Calculated properties

1. SrCaCrF7 (Pnma), at 300 K: r2SCAN+U size of cubic forces relative to harmonic forces in per cent for classical thermal motion 19, percentage contribution of four-phonon processes to the scattering of heat-carrying phonons 19, percent of lattice heat conduction due to interband phonon tunneling 39
2. CaAgBiS3 (P21/m): r²SCAN B/G 2.27, longitudinal sound velocity 3.77 km/s, shear wave velocity 1.99 km/s, vm 2.22 km/s, ΘD 231 K, κ_min 0.53 W m⁻¹ K⁻¹
3. GdB3O6 (C2/c): an estimate of Ce³⁺'s light (r2SCAN+U ΔSCF and a learned potential's force constants, scaled to measurement) estimated Eem (Ce³⁺, 5d→4f) 4.28 eV
4. Rb2K2OAt2 (I4/mmm): r2SCAN+rVV10 energy above the hull (EAH) 0.0 meV/atom, crystal density 4.34 g/cm³, formation enthalpy with spin-orbit coupling -1.350 eV/atom
5. Fm-3m Mg2Si(110)/Fm-3m NaI(110): r2SCAN+rVV10 work per unit area to separate the interface into two free surfaces 0.668 J/m2, shortest interatomic distance across the interface 2.96 Å, interface dipole (ID) 1.31 eV
6. NaNiNpS3 (Cmcm): r²SCAN μ0M 0.18 T
7. C6H2Cl4 (P21/c): rVV10 V/N 16 Å^3/atom; vs measured: volume 16.13 Å³/atom (295 K, diffraction)
8. ordered BeZnTe0.5Se1.5 (Pm), +1% biaxial strain in the (100) plane: optB88-vdW calculated minimum direct energy gap 1.267 eV
9. Rh4AuZnGa2 (P4/mmm): r²SCAN σ_abs/V for a small spherical nanoparticle in water at λ = 400–700 nm 17 μm²/μm³, σ_abs/V for a small spherical nanoparticle in water at λ = 700–1350 nm 6.1 μm²/μm³
10. FeNi in contact with SiGe(110): r2SCAN with HSE06 band edges (remark: this method failed its lab check) ΦBn 0.82 eV, ΦBp 0.21 eV
11. Fm-3m Pt(100)/I41/amd HfSiO4(110): r2SCAN+rVV10 shortest interatomic distance across the interface 2.09 Å, interface dipole (ID) 0.697 eV
12. ReTe2Cl12 (P-1), -1.2% uniaxial strain along [001]: LDA magnetic moment per atom 0.2 μB/atom
13. InAlTe3 (P21/m), on the lattice of BiAlTe3: GGA-PBEsol lowest Γ-point phonon frequency excluding acoustic modes (imaginary reported as negative) 22.62 cm⁻¹
14. C4H4O6Pb (P212121): r2SCAN+rVV10 calculated energy gap 4.3 eV
15. K3Ca2PuO6 (C2/m): r2SCAN shifted to the HSE06 gap static refractive index n(0) 1.81, high-frequency relative permittivity 3.28, n at 589 nm 1.84, Δn (long-wavelength limit) 0.060, birefringence at a wavelength of 589 nm 0.067, constringence 35
16. Ra2Te3 (P-1): r2SCAN+rVV10 electric field gradient Vzz at Ra 14.1 ×10²¹ V/m², asymmetry parameter of the electric field gradient at Ra 0.06